Calculated properties

When monoclinic Rb<sub>2</sub>Cu<sub>2</sub>CdCl<sub>6</sub> (C2/m) is calculated with HSE06, the calculated min. direct gap is 2.67 eV and the calculated band gap including spin-orbit coupling is 2.65 eV.

We ran r2SCAN+rVV10 on orthorhombic GeTe (Pnma) and found that its calculated min. direct gap is 0.58 eV.

When HoFeO<sub>3</sub> perovskite is calculated with HSE06 (remark: 4f levels left out), the calculated min. direct gap is 3.65 eV. Measurements on it find a band gap of 2.07 eV (orthorhombic GdFeO3-type perovskite, powder, 300 K, UV-Vis-NIR absorption).

When rhombohedral Sc<sub>2</sub>(SeO<sub>3</sub>)<sub>3</sub> (R3m) is calculated with HSE06, the calculated min. direct gap is 4.36 eV.

When triclinic RbWF<sub>6</sub> (P-1) is calculated with HSE06, the calculated min. direct gap is 2.09 eV.

We ran HSE06 on monoclinic SrCPH<sub>6</sub>I<sub>3</sub> (Pm) and found that its calculated min. direct gap is 4.86 eV, its calculated band gap including spin-orbit coupling is 4.51 eV and its calculated lowest direct bandgap including spin-orbit interaction is 4.57 eV.

We ran r2SCAN+U on monoclinic MnAsO<sub>4</sub> (P2<sub>1</sub>/c) and found that its calculated min. direct gap is 1.46 eV.

We ran HSE06 on tetragonal SrC<sub>2</sub> (P4<sub>2</sub>/mmc) and found that its calculated min. direct gap is 3.16 eV.